Calculated properties

1. tetragonal SrCu4Zn8 [I4/mmm]: r2SCAN meta-GGA volume-normalized absorption cross section of a small nanosphere in water (400–700 nm) 17 μm²/μm³, volume-normalized absorption cross section of a small nanosphere in water (700–1350 nm) 2.4 μm²/μm³
2. EuHo2S4 [Pnma]: r2SCAN meta-GGA principal component of the electric field gradient at the europium site -1.85 ×10²¹ V/m², Eu quadrupolar asymmetry parameter ηQ 0.33, Eu NQCC (absolute value) 40.5 MHz, Eu NQR frequency ν_NQR (highest line) 11.9 MHz
3. trigonal Y3ZnGa2 [P-3m1], (10-10)-oriented surface, 12.9 Å thin film: r2SCAN meta-GGA WF 3.31 eV
4. monoclinic Ga2AlP3 [Pm], V_Ga[0] defect (site 4 of 4), calculated in a cell of 24 atoms: DFT (PBEsol) computed maximum gap around the Fermi energy 1.106 eV, computed E_LUMO − E_HOMO 0.000 eV
5. hexagonal RbPbBi [P63mc]: HSE06 hybrid DFT mean atomic volume 43.0 A^3/atom
6. tetragonal Ca4BiTe2Br [I4/mmm]: BEEF-vdW ΔEf -1.52 eV/atom
7. monoclinic TaVC [Cm]: DFT (PBEsol) incompressibility 269 GPa
8. Nb2AlC MAX phase: phonons alone in r2SCAN, at 300 K electronic mean free path ℓ at T = 300 K from r²SCAN, with any spin–orbit coupling correction included 8.8 nm, intrinsic (phonon-limited) resistivity ρ at 300 K 16.22 uOhm cm; vs experimental value: resistivity 29.4 μΩ cm (ceramic)
9. tetragonal Ag2MgO4 [I41/a]: r2SCAN + SOC (remark: The undoped crystal's own electrons and holes change the coefficient by 10 μV/K or more up to 10¹⁸ per cm³ at 900 K, and the second set's often at heavier doping and lower temperature too. Those values hang on the gap, and on giving electrons and holes the same relaxation time. r2SCAN usually makes a gap too narrow; The holes are so heavy that they may hop rather than move in bands, which the calculation assumes) intrinsic carrier concentration at 900 K 2.7e+17 cm^-3
10. orthorhombic ScGe [Cmcm], (111)-oriented surface, outermost layer Ge, subsurface Sc: r2SCAN meta-GGA WF 4.15 eV
11. BaWO4-II, temperature: 300: r2SCAN+U lattice thermal conductivity along the most conductive direction at 300 K (BTE, r2SCAN+U) 1.50 W/m·K, average lattice thermal conductivity of the isotopically pure crystal at 300 K (BTE, r2SCAN+U) 1.16 W/m·K, Γ_4ph/Γ_total of heat-carrying phonons at 300 K (r2SCAN+U, BTE) 11.6 %, Λ50 (r2SCAN+U phonon BTE, 300 K) 8.0 nm, a-axis lattice thermal conductivity κ_lat at 300 K (r2SCAN+U, phonon BTE) 0.73 W/m·K, b-axis lattice thermal conductivity κl at T = 300 K from Boltzmann transport theory at the r²SCAN+U level 1.50 W/m·K; vs experimental value: BaWO4 (I41/a): thermal conductivity 2.324 W/(m K) (single crystal, in the basal plane, 323.15 K, laser flash diffusivity with measured specific heat and density)
12. MgYAuGa [F-43m]: r2SCAN meta-GGA lattice parameter a 6.880 Å, ρ_calc 7.748 g cm⁻³, average nearest-neighbour interatomic distance 2.979 Å
13. orthorhombic MgZn5S6 [C222], -3% uniaxial deformation along [001]: DFT (PBEsol) effective mass of electrons 0.18 m0
14. tetragonal YZrRu2 [P4/mmm]: r2SCAN meta-GGA Y 4d projected DOS at the Fermi level (states/eV per Y atom) 0.22, Zr 4d projected DOS at the Fermi level (states/eV per Zr atom) 0.29, Ru 4d projected DOS at the Fermi level (states/eV per Ru atom) 0.30
15. orthorhombic CaZr2TeO8 [Cmmm], Zr_Te defect: r2SCAN with HSE06 band edges (remark: further charges may be stable) PL band width W(300 K) for electron capture by the -1 state 0.72 eV
16. orthorhombic Nb2Co3Rh3 [Pmmm]: r2SCAN meta-GGA Co–Rh nearest-neighbor distance 2.63 Å, Nb–Co nearest-neighbor distance 2.64 Å
17. cubic MgPdPtZn [F-43m]: r2SCAN meta-GGA (remark: elastically unstable) C11 111 GPa, C12 164 GPa, C44 83.1 GPa
18. tetragonal YMgPd5As2 [P4/mmm]: r2SCAN meta-GGA density of states at the Fermi level 0.26 per eV per atom
19. rhombohedral ordered Ba0.75Sr0.25Pt2 [R3m]: r2SCAN meta-GGA L* 83, colour parameter a* -8, b* (CIELAB color) 15, chroma C* 17
20. monoclinic Cs2OsO2F4 [C2/m], -2.4% uniaxial deformation along [001]: r2SCAN meta-GGA (remark: without LO-TO splitting) maximum zone-center phonon frequency (no LO-TO splitting) 949 cm^-1
21. Sc8TiGa2 [C2/m]: r2SCAN meta-GGA maximum spin moment within an atomic sphere 1.33 Bohr magnetons
22. tetragonal Fe7Sn [I4/mmm], -3% strain along the [001] axis, no transverse cell relaxation: DFT (PBEsol) magnetic moment 1.89 μB/atom
23. tetragonal Mg3TaIr4 [P4/mmm]: r2SCAN, from the Fermi surface mean free-carrier plasma frequency ωpl 5.20 eV
24. tetragonal KAlSe2 [I4/mcm]: optPBE-vdW (remark: doubtful) harmonic mean of the directional hole effective masses 1.245 m0
25. Nb2V4W3 [P-3m1]: r2SCAN meta-GGA Nb 4d orbital occupancy per atom 4.4, occupied Nb 4d band centre relative to EF -2.00 eV, V 3d orbital occupancy per atom 3.9, occupied V 3d band centre relative to EF -1.41 eV, W 5d orbital occupancy per atom 5.0, occupied W 5d band centre relative to EF -2.19 eV
26. tetragonal Mn4NiIrAl2 [P-4m2]: r2SCAN meta-GGA size of the spin moment per nickel atom with spin-orbit interaction included 0.39 Bohr magnetons, total spin moment M_spin with spin–orbit coupling (SOC) 1.45 μB per formula unit
27. orthorhombic Ca3Au9Sn2 [Immm]: r2SCAN meta-GGA Ca 3d projected DOS at the Fermi level (states/eV per Ca atom) 0.27, Au 5d projected DOS at the Fermi level (states/eV per Au atom) 0.069, Sn 5s projected DOS at the Fermi level (states/eV per Sn atom) 0.071, Sn 5p projected DOS at the Fermi level (states/eV per Sn atom) 0.61
28. NiTa2O6 [P42/mnm]: Meep, on r2SCAN+U with the gap of HSE06 polarization contrast ratio of the wire grid at a wavelength of 193 nm 36.2 dB, transmittance of the wire-grid polarizer at 193 nm 25 %
29. tetragonal ordered Ba1.5Ca0.5Zn [P4/mmm]: r2SCAN meta-GGA E_coh 1.97 eV/atom, ρ_calc 4.00 g cm⁻³
30. SrZn2As2 [P-3m1], As on Zn's site: r2SCAN with HSE06 band edges (remark: further charges may be stable) zero-phonon line (ZPL) for hole capture at q = -1 0.60 eV, dFC (hole capture, initial charge state -1) 0.40 eV, average phonon energy for hole capture in charge state -1 11 meV, lower bound on the Huang–Rhys factor S for hole capture in charge state -1 35.3, ΔEb (classical, nonradiative hole capture, q = -1) 0.03 eV
31. Sr2AlNbO6 [Fm-3m]: r2SCAN meta-GGA C11 320 GPa, C12 118 GPa, C44 129 GPa
32. monoclinic C15H22O [P21]: r2SCAN+rVV10 shifted to the HSE06 gap static index of refraction (electronic only) 1.66, electronic contribution to the dielectric constant 2.75, refractive index n (λ = 589 nm) 1.68, optical anisotropy Δn in the long-wavelength limit 0.120, Δn(589 nm) 0.140, Abbe number Vd 37